Computed values

crystal & symmetry & functional & E$_{f}$ [eV atom⁻¹] & expt. \\
\hline
Rb$_{2}$BeGeCl$_{6}$ & R3m & r²SCAN+rVV10 & -1.74 & - \\
NaCuZrTeSe$_{2}$ & Cmcm & DFT-r2SCAN & -1.12 & - \\
Pb$_{2}$PtO$_{6}$ & Pnnm & DFT-r2SCAN & -0.87 & - \\
PbHfN2 & R-3m & r²SCAN+rVV10 & -0.85 & - \\
Mg2AuIn & Cmmm & PET-OMat-S (machine-learned potential) & -0.31 & - \\
TaMo2MnC2 & Pc & DFT-r2SCAN & -0.21 & - \\
SrAs$_{2}$S$_{4}$ & P1 & DFT-r2SCAN & -0.81 & - \\
2H-tungsten diselenide & P6$_{3}$/mmc & DFT (LDA) & -0.61 & formation enthalpy -190 kJ/mol (at 298 K) \\